Computed values

formula & symmetry & case & theory & remark & result & measured \\
\hline
AuAsSe & Pca2$_1$ & - & r²SCAN+rVV10 & - & heat capacity at constant volume (50 K) 28.2 J/(mol K); heat capacity at constant volume (100 K) 51.3 J/(mol K); heat capacity at constant volume (200 K) 67.2 J/(mol K); heat capacity at constant volume (298 K) 71.1 J/(mol K); heat capacity at constant volume (600 K) 73.8 J/(mol K); heat capacity at constant volume (1000 K) 74.4 J/(mol K) & - \\
Cr6AlP & Pm-3 & - & PBEsol+DMFT & - & linear specific heat coefficient γ 13.672 mJ/(mol K²) & - \\
Mo2SiP & P21/c & 2 + 2 superlattice & PBEsol+DMFT & - & linear specific heat coefficient γ 6.272 mJ/(mol K²) & - \\
LiPr2OsO6 & P21/c & - & r2SCAN & - & S$_{vib}$ at 50 K 16 J/(mol K); S$_{vib}$ at 100 K 55 J/(mol K); S$_{vib}$ at 200 K 139 J/(mol K); S$_{vib}$ at 298 K 210 J/(mol K); S$_{vib}$ at 600 K 363 J/(mol K); S$_{vib}$ at 1000 K 485 J/(mol K) & - \\
Ru2Cu2Co & Immm & on the lattice of Ru2Rh2Co & PBEsol+DMFT & - & linear specific heat coefficient γ 31.750 mJ/(mol K²) & - \\
ScYN$_2$ & P2/m & - & PET-OMAD-S (machine-learned potential) & - & lowest q = 0 optical phonon frequency ν$_{opt}$ (minus sign if imaginary) 133.5 cm⁻¹; mean coefficient of linear thermal expansion at T = 300 K 9.983 ×10⁻⁶ K⁻¹; average Grüneisen parameter at 300 K 1.983; heat capacity at constant pressure (300 K) 81.56 J/(mol K); entropy S at T = 298.15 K 76.48 J/(mol K) & - \\
V2W7 & P-3m1 & - & PBEsol+DMFT & - & linear specific heat coefficient γ 8.172 mJ/(mol K²) & - \\
NbNi$_2$ & I4/mmm & - & PBEsol & - & lowest q = 0 optical phonon frequency ν$_{opt}$ (minus sign if imaginary) 190.6 cm⁻¹; mean coefficient of linear thermal expansion at T = 300 K 8.727 ×10⁻⁶ K⁻¹; linear thermal expansivity normal to the c-axis at 300 K 8.181 ×10⁻⁶ K⁻¹; c-axis coefficient of thermal expansion (CTE) at 300 K 9.818 ×10⁻⁶ K⁻¹; average Grüneisen parameter at 300 K 1.861; heat capacity at constant pressure (300 K) 72.57 J/(mol K) & - \\
TaFeGe & P4/nmm & - & r2SCAN & - & E_above_hull 0.0 meV/atom; cohesive energy of the solid 5.77 eV/atom; total density of states (TDOS) at E$_F$ 0.40 per eV per atom; Sommerfeld constant without mass enhancement 2.82 mJ/(mol K²); crystallographic density D$_x$ 11.65 g cm⁻³; energy of formation including the spin-orbit interaction -0.274 eV/atom & - \\
RhIrGa$_4$ & I4$_1$/amd & - & r2SCAN & - & E_above_hull 92 meV/atom; cohesive energy of the solid 4.44 eV/atom; total density of states (TDOS) at E$_F$ 0.46 per eV per atom; Sommerfeld constant without mass enhancement 6.54 mJ/(mol K²); crystallographic density D$_x$ 9.47 g cm⁻³; energy of formation including the spin-orbit interaction -0.448 eV/atom & - \\
Ni4AuN & C2/c & - & r2SCAN & - & E_above_hull 87 meV/atom; cohesive energy of the solid 4.42 eV/atom; total density of states (TDOS) at E$_F$ 0.67 per eV per atom; Sommerfeld constant without mass enhancement 9.42 mJ/(mol K²); crystallographic density D$_x$ 11.12 g cm⁻³; energy of formation including the spin-orbit interaction 0.041 eV/atom & - \\
Mg$_3$IrGa$_3$ & C2/m & - & r2SCAN & - & E_above_hull 66 meV/atom; cohesive energy of the solid 3.28 eV/atom; total density of states (TDOS) at E$_F$ 0.34 per eV per atom; Sommerfeld constant without mass enhancement 5.60 mJ/(mol K²); crystallographic density D$_x$ 6.07 g cm⁻³; energy of formation including the spin-orbit interaction -0.305 eV/atom & - \\
Mg$_2$CoSn & P6$_3$/mmc & - & r2SCAN & - & E_above_hull 164 meV/atom; cohesive energy of the solid 2.88 eV/atom; total density of states (TDOS) at E$_F$ 0.46 per eV per atom; Sommerfeld constant without mass enhancement 4.36 mJ/(mol K²); crystallographic density D$_x$ 5.16 g cm⁻³; energy of formation including the spin-orbit interaction -0.032 eV/atom & - \\
TiPd$_4$ & I4/m & - & r2SCAN & - & E_above_hull 76 meV/atom; cohesive energy of the solid 4.70 eV/atom; total density of states (TDOS) at E$_F$ 1.00 per eV per atom; Sommerfeld constant without mass enhancement 11.85 mJ/(mol K²); crystallographic density D$_x$ 10.55 g cm⁻³ & - \\
LaRhIr$_2$Ga$_4$ & R$\bar{3}$m & - & r2SCAN & - & E_above_hull 69 meV/atom; cohesive energy of the solid 5.07 eV/atom; total density of states (TDOS) at E$_F$ 0.36 per eV per atom; Sommerfeld constant without mass enhancement 6.72 mJ/(mol K²); crystallographic density D$_x$ 10.85 g cm⁻³; energy of formation including the spin-orbit interaction -0.686 eV/atom & - \\
Ta$_2$Ru & P4/mmm & - & PBEsol+DMFT & - & linear specific heat coefficient γ 5.949 mJ/(mol K²) & - \\
VFeRuIr & Pmmm & - & r2SCAN & - & E_above_hull 67 meV/atom; cohesive energy of the solid 5.95 eV/atom; total density of states (TDOS) at E$_F$ 0.65 per eV per atom; Sommerfeld constant without mass enhancement 6.16 mJ/(mol K²); crystallographic density D$_x$ 12.59 g cm⁻³; energy of formation including the spin-orbit interaction -0.264 eV/atom & - \\
SrMo$_6$Te$_6$ & P$\bar{6}$ & - & r²SCAN+rVV10 & - & E_above_hull 0.0 meV/atom; cohesive energy of the solid 4.61 eV/atom; total density of states (TDOS) at E$_F$ 0.15 per eV per atom; Sommerfeld constant without mass enhancement 4.5 mJ/(mol K²); crystallographic density D$_x$ 6.96 g cm⁻³; energy of formation including the spin-orbit interaction -0.521 eV/atom & - \\
Ba$_4$SnTe$_5$ & I4 & - & r²SCAN+rVV10 & - & S$_{vib}$ at 50 K 114 J/(mol K); S$_{vib}$ at 100 K 249 J/(mol K); S$_{vib}$ at 200 K 411 J/(mol K); S$_{vib}$ at 298 K 509 J/(mol K); S$_{vib}$ at 600 K 682 J/(mol K); S$_{vib}$ at 1000 K 809 J/(mol K) & - \\
PtIn$_2$ co-doped with Au (1 of 7 Pt sites) and Al (6 of 14 In sites) & - & - & r2SCAN & it fails the test of stability & relative formation volume 1.31 %; enthalpy of formation from the elements -0.679 eV/atom; energy above competing phases 0.056 eV/atom & - \\
antiperovskite Sc$_3$InC & - & - & PBEsol & - & mean coefficient of linear thermal expansion at T = 300 K 7.968 ×10⁻⁶ K⁻¹; average Grüneisen parameter at 300 K 1.269; heat capacity at constant pressure (300 K) 110.20 J/(mol K); entropy S at T = 298.15 K 130.70 J/(mol K) & - \\
CaGeSeO6 & P312 & - & r2SCAN & - & S$_{vib}$ at 50 K 6.3 J/(mol K); S$_{vib}$ at 100 K 27.9 J/(mol K); S$_{vib}$ at 200 K 83.7 J/(mol K); S$_{vib}$ at 298 K 138.6 J/(mol K); S$_{vib}$ at 600 K 266.4 J/(mol K); S$_{vib}$ at 1000 K 373.5 J/(mol K) & - \\
SrNi$_2$In$_9$ & P6/mmm & - & r2SCAN & - & E_above_hull 46 meV/atom; cohesive energy of the solid 2.95 eV/atom; total density of states (TDOS) at E$_F$ 0.41 per eV per atom; Sommerfeld constant without mass enhancement 11.4 mJ/(mol K²); crystallographic density D$_x$ 7.24 g cm⁻³ & - \\
HfPdAs & P$\bar{6}$2m & - & r2SCAN & - & S$_{vib}$ at 50 K 17.1 J/(mol K); S$_{vib}$ at 100 K 47.1 J/(mol K); S$_{vib}$ at 200 K 90.6 J/(mol K); S$_{vib}$ at 298 K 118.8 J/(mol K); S$_{vib}$ at 600 K 169.8 J/(mol K); S$_{vib}$ at 1000 K 207.9 J/(mol K) & - \\
MoTeO6 & R-3 & - & a learned potential, harmonic, at constant volume, without any electrons' part, on a structure that the potential relaxed and DFT didn't & - & MLIP harmonic C$_V$(298 K) 144.0 J/(mol K) & - \\
Ta10FeCo & I4/mmm & - & PBEsol+DMFT & - & linear specific heat coefficient γ 28.90 mJ/(mol K²) & - \\
ordered FeSe$_{1.5}$S$_{0.5}$ & Pm & - & r2SCAN & - & S$_{vib}$ at 50 K 2.4 J/(mol K); S$_{vib}$ at 100 K 15.3 J/(mol K); S$_{vib}$ at 200 K 46.8 J/(mol K); S$_{vib}$ at 298 K 72.0 J/(mol K); S$_{vib}$ at 600 K 120.9 J/(mol K); S$_{vib}$ at 1000 K 158.4 J/(mol K) & - \\
CuGaSe$_2$ & P4$_2$/m & - & PBEsol & - & lowest q = 0 optical phonon frequency ν$_{opt}$ (minus sign if imaginary) 41.50 cm⁻¹; mean coefficient of linear thermal expansion at T = 300 K -12.99 ×10⁻⁶ K⁻¹; linear thermal expansivity normal to the c-axis at 300 K -13.39 ×10⁻⁶ K⁻¹; c-axis coefficient of thermal expansion (CTE) at 300 K -12.18 ×10⁻⁶ K⁻¹; average Grüneisen parameter at 300 K -0.252; heat capacity at constant pressure (300 K) 94.84 J/(mol K) & CuGaSe2 (I-42d): linear thermal expansion coefficient = 13.1 10⁻⁶/K (in the basal plane, 295 K), linear thermal expansion coefficient = 5.2 10⁻⁶/K (along c, 295 K); CuGaSe2 (chalcopyrite, I-42d): linear thermal expansion coefficient = 5 10⁻⁶/K (along c) \\
Nb$_3$AlC$_2$ & P6$_3$/mmc & - & PBEsol+DMFT & - & linear specific heat coefficient γ 4.248 mJ/(mol K²) & - \\
YbFe4Ge2 & P42/mnm & - & r2SCAN & - & E_above_hull 75 meV/atom; cohesive energy of the solid 4.27 eV/atom; total density of states (TDOS) at E$_F$ 0.70 per eV per atom; Sommerfeld constant without mass enhancement 11.55 mJ/(mol K²); crystallographic density D$_x$ 8.48 g cm⁻³; energy of formation including the spin-orbit interaction -0.218 eV/atom & - \\
Pd2Si & I4/mmm & - & PBEsol & - & lowest q = 0 optical phonon frequency ν$_{opt}$ (minus sign if imaginary) 100.5 cm⁻¹; mean coefficient of linear thermal expansion at T = 300 K 11.54 ×10⁻⁶ K⁻¹; average Grüneisen parameter at 300 K 2.304; heat capacity at constant pressure (300 K) 71.97 J/(mol K); entropy S at T = 298.15 K 99.72 J/(mol K) & Pd2Si (P-62m): linear thermal expansion coefficient = 15.5 10⁻⁶/K \\
Si2BP & I-42d & - & r2SCAN & - & S$_{vib}$ at 50 K 1.2 J/(mol K); S$_{vib}$ at 100 K 8.4 J/(mol K); S$_{vib}$ at 200 K 32.8 J/(mol K); S$_{vib}$ at 298 K 56.8 J/(mol K); S$_{vib}$ at 600 K 114.0 J/(mol K); S$_{vib}$ at 1000 K 161.6 J/(mol K) & - \\